DFT results

Be2GeO4 (#7)
functional: r2SCAN
formation energy with respect to competing phases: 60 meV per atom

AsSe2 (#5), 300 K
functional: r²SCAN+rVV10
median speed of the phonons responsible for heat conduction along the easiest heat-flow direction: 1.3 km s⁻¹
median τ of heat-carrying phonons along the κ_max direction: 8.9 ps

Mg3HgB6O13 (#36)
functional: a hybrid's calculation of manganese's light (HSE06 ΔSCF on r²SCAN+U's structure, scaled to measurement)
luminescence energy of divalent manganese: 2.21 eV

NiZnAs (#129), neutral Zn on the Ni site (ZnNi), 24-atom supercell, elemental reference states
functional: OFR2
remark: doubtful: it includes the strain energy of another functional's geometry
E_f: 0.9 eV

Ba2Ca2P2Se (I4/mmm)
functional: r²SCAN+rVV10
formation energy relative to the convex hull: 349 meV per atom
cohesion energy: 3.97 eV per atom
theoretical density: 3.59 g/cm^3

Hf2AlBi3 (#115)
functional: r2SCAN
reflectance at 450 nm: 50 %
reflectance at 550 nm: 50 %
reflectance at 633 nm: 46 %
reflectance at 650 nm: 46 %

Li3CuO3 (#136), positive charge carriers (holes)
functional: r²SCAN with spin–orbit coupling
remark: The undoped crystal's own electrons and holes change the coefficient by 10 μV/K or more up to 10¹⁸ per cm³ at 900 K, and the second set's often at heavier doping and lower temperature too. Those values hang on the gap, and on giving electrons and holes the same relaxation time. r2SCAN usually makes a gap too narrow; The holes are so heavy that they may hop rather than move in bands, which the calculation assumes
thermopower at 600 K for a doping level of 1e+18 cm⁻³: 901 uV/K
thermopower at 600 K for a doping level of 1e+19 cm⁻³: 702 uV/K
thermopower at 600 K for a doping level of 1e+20 cm⁻³: 504 uV/K
thermopower at 600 K for a doping level of 1e+21 cm⁻³: 309 uV/K

NaRa2O6Cl (Fm-3m)
functional: HSE06
average volume per atom: 14 Å^3/atom